Values from experiment

[lab-measured] Zr4CoNi (I4/mcm, in the basal plane, 303 to 573 K): linear thermal expansion coefficient = 15.1 10⁻⁶/K